Computed values

Mg4InSn3 [Pmmm] / r2SCAN meta-GGA / shear modulus 13.2 GPa / Young's modulus (Y) 36.4 GPa / Poisson's ratio 0.38 / calculated density 5.07 g/cc / bulk modulus 49.9 GPa / universal anisotropy index A^U 1.5
cubic boron arsenide, complex formed by an As vacancy and a Si dopant on an As site (V_As–Si_As) / r2SCAN meta-GGA (remark: Si_As–v_As(-1) can rearrange into a lower defect; v_As(0) can rearrange into a lower defect) / complex binding energy (Si_As (q = -1) + V_As (q = 0) → (Si_As–V_As) (q = -1), positive = bound) 0.15 eV
V2Mn3Al [Cmmm], uniaxially strained by +1.6% along [100] / DFT (PBEsol) (remark: doubtful) / DOS near E_F (about ±0.2 eV) 0.631 states/eV per atom / DOS spin polarization near E_F -73.09 % / maximum atom-resolved spin moment 1.014 μB / elastic strain energy 2.944 meV atom⁻¹ / uniaxial stress σ (positive in tension) 4.928 GPa
W2IrNi [Pmmm] / DFT (PBEsol) / enthalpy of formation -0.1 eV/atom
PuZn3P3 [Cmcm] / r2SCAN meta-GGA / hull distance 0.0 meV atom⁻¹ / cohesive energy (E_coh) 3.22 eV/atom / calculated density 6.48 g/cc / formation energy E_f calculated with spin–orbit coupling (SOC) -0.669 eV/atom
Ba2ZnN2 [I4/mmm], negative charge carriers (e⁻) / HSE06 + SOC / absolute Seebeck coefficient S(T = 600 K) at doping level N = 1e+18 cm⁻³ -605 μV K⁻¹ / absolute Seebeck coefficient S(T = 600 K) at doping level N = 1e+19 cm⁻³ -408 μV K⁻¹ / absolute Seebeck coefficient S(T = 600 K) at doping level N = 1e+20 cm⁻³ -216 μV K⁻¹ / absolute Seebeck coefficient S(T = 600 K) at doping level N = 1e+21 cm⁻³ -68 μV K⁻¹
langasite Ba3Fe3TaSi2O14 / r²SCAN+U / shear modulus 40.0 GPa / Young's modulus (Y) 105 GPa / Poisson's ratio 0.31 / calculated density 5.16 g/cc / bulk modulus 92.0 GPa / universal anisotropy index A^U 0.31
NbV2O7 [Pa-3] / r²SCAN+U / calculated density 3.04 g/cc / energy relative to the most stable decomposition products 52 meV atom⁻¹ / total density of states (TDOS) at E_F 0.30 per eV per atom
A15 W3Si / DFT (PBEsol) / computed E_gap 0.0 eV; vs experiment: band gap = 0 eV (A15, a metal, no gap)
Fddd TiSi2(010) on P4/nmm ThOTe(001) / r²SCAN+rVV10 with HSE06 band edges (remark: this method failed a lab check: a barrier's change between two metals on one substrate) / n-type SBH -0.21 eV / p-type SBH 0.76 eV
Sr2ScGeSe5 (100) surface [Cmc21], half a plane of Sr2ScGeSe5 termination above Sr2ScGeSe5 / r²SCAN+rVV10 / scalar surface stress ½ Tr f (positive if tensile) -0.2 N/m
La3Ge7 [Cmmm] / r2SCAN meta-GGA / Im ε_inter at ħω = 3 eV 19 / Im ε_inter at ħω = 5 eV 7.7
chalcopyrite-type zinc germanium phosphide, Zn-on-Ge antisite (Zn_Ge), in the growth regime where the defect forms most readily / r²SCAN with HSE06 band edges / ΔE_f(q = 0) with the Fermi energy at the VBM 1.68 eV / ΔE_f(q = -1) with the Fermi energy at the VBM 1.81 eV / ΔE_f(q = -2) with the Fermi energy at the VBM 2.27 eV
Hf4GaGeSi2 [P-6m2] / HSE06 hybrid DFT / average volume per atom 20 A^3/atom
SiP4Se2 [P-1] / HSE06 hybrid DFT / computed E_gap 1.3 eV
ScCo4Si2 [P42/mnm] / r2SCAN meta-GGA / density of states at the Fermi level 0.66 per eV per atom
BaZnOTe [P63mc] / r²SCAN+rVV10 / effective mass of electrons 0.22 m0
tetragonal YNbO4 [I41/a] / DFT-LDA / computed E_gap 3.9 eV; vs experiment: YNbO4 (C2/c): band gap = 4.1 eV (powder, absorption edge and luminescence excitation)
BaP2O4H4 [Ccce], +1% uniaxial strain along [001] / HSE06+D3(BJ) / computed E_gap 6.5 eV
BaP8 [P-1], holes / r²SCAN + SOC (remark: The undoped crystal's own electrons and holes change the coefficient by 10 μV/K or more up to 10¹⁸ per cm³ at 900 K, and the second set's often at heavier doping and lower temperature too. Those values hang on the gap, and on giving electrons and holes the same relaxation time. r2SCAN usually makes a gap too narrow. HSE06 gives these bands a gap of 1.44 eV) / absolute Seebeck coefficient S(T = 600 K) at doping level N = 1e+18 cm⁻³ 637 μV K⁻¹ / absolute Seebeck coefficient S(T = 600 K) at doping level N = 1e+19 cm⁻³ 439 μV K⁻¹ / absolute Seebeck coefficient S(T = 600 K) at doping level N = 1e+20 cm⁻³ 243 μV K⁻¹
CaVF6 [C2/m] / r²SCAN+U / 3d orbital population per V atom (occupied states) 2.7 / band center ε_3d − E_VBM of occupied V states -4.20 eV / 2p orbital population per F atom (occupied states) 5.6 / band center ε_2p − E_VBM of occupied F states -4.03 eV
melt-quenched amorphous Zn33.1Ga7In6.5O53.4 / r²SCAN+rVV10 (remark: a learned potential made the glass) / harmonic vibrational heat capacity per unit mass at 500 K 0.534 J/(g K) / harmonic vibrational heat capacity per unit mass at 600 K 0.549 J/(g K)
ScCo2Ge4 [Pnma] / r2SCAN meta-GGA / ⟨V_Bader⟩(Sc) 10.8 Å³ / ⟨V_Bader⟩(Co) 13.0 Å³ / ⟨V_Bader⟩(Ge) 16.4 Å³
Li4MgNi3O8 [P2/c] / r²SCAN+U / magnetic moment 0.1 μB/atom
Ba2GeO4 [P21/c], holes / r²SCAN + SOC / maximum PF/τ at 300 K 5.7 ×10¹⁰ W/(m K² s)
ZnGaAlO4 [Imma], Mg dopant on an Al site (Mg_Al), in the growth regime where the defect forms most readily / r²SCAN with HSE06 band edges (remark: further charges may be stable) / formation energy ΔE_f with the Fermi level at the center of the bandgap 0.23 eV
K2Ag2ThS4 [C2/m], uniaxially strained by +0.8% along [100] / r2SCAN meta-GGA / average volume per atom 25 A^3/atom
AuRhTeO6 [P-31c] / r2SCAN meta-GGA / shortest Te–O distance 1.95 Å / shortest Rh–O distance 2.00 Å / shortest Au–O distance 2.25 Å
LaRhCu2 [Pmmn] / r2SCAN meta-GGA / Im ε_inter at ħω = 0.5 eV 79 / Im ε_inter at ħω = 0.75 eV 46 / Im ε_inter at ħω = 1 eV 23 / Im ε_inter at ħω = 1.25 eV 22 / Im ε_inter at ħω = 1.5 eV 20 / Im ε_inter at ħω = 2 eV 18
RbHgRhF6 [P312] / r2SCAN meta-GGA / ⟨V_Bader⟩(Rb) 27.4 Å³ / ⟨V_Bader⟩(Hg) 20.1 Å³ / ⟨V_Bader⟩(Rh) 12.0 Å³ / ⟨V_Bader⟩(F) 15.9 Å³
PtOF2 [Pca21] / r²SCAN and r²SCAN+rVV10 (remark: signs depend on the cell's orientation) / optical-phonon contribution to the Pockels tensor element r13 0.70 pm/V / optical-phonon contribution to the Pockels tensor element r51 -0.32 pm/V / optical-phonon contribution to the Pockels tensor element r23 -0.19 pm/V / optical-phonon contribution to the Pockels tensor element r33 0.48 pm/V / optical-phonon contribution to the Pockels tensor element r42 -0.06 pm/V
CaSnF4 [P4/mmm] / phonons at Γ and the response to a field (r²SCAN+rVV10) / effective POP energy 43 meV